| compound | space group | case | method | net magnetic moment [μB/atom] | experiment |
|---|---|---|---|---|---|
| Cu2CdHfTe4 | Pma2 | - | HSEsol | 0.00 | - |
| Fe5Co4Ni | Cmmm | biaxial ε_∥ = +1.6%, (001) plane | RPBE | 2.15 | unstrained Fe5Co4Ni (alloy, Im-3m): saturation moment per atom = 2.126 μB (300 K, VSM saturation at room temperature) |
| K2TiWO6 | R3m | - | r2SCAN meta-GGA | 0.00 | - |
| Cd5(BO3)3Br | Cm | - | DFT-LDA | 0.00 | - |
| Sr3Cr2O5 | Immm | - | r2SCAN+U | 0.00 | - |
| CsInF4 | P4/mmm | - | r2SCAN meta-GGA | 0.00 | - |
| TiReO5(CN) | Cm | - | r2SCAN+rVV10 | 0.06 | - |
| MgMn4Se5 | Cmcm | - | r2SCAN+rVV10 | 0.00 | - |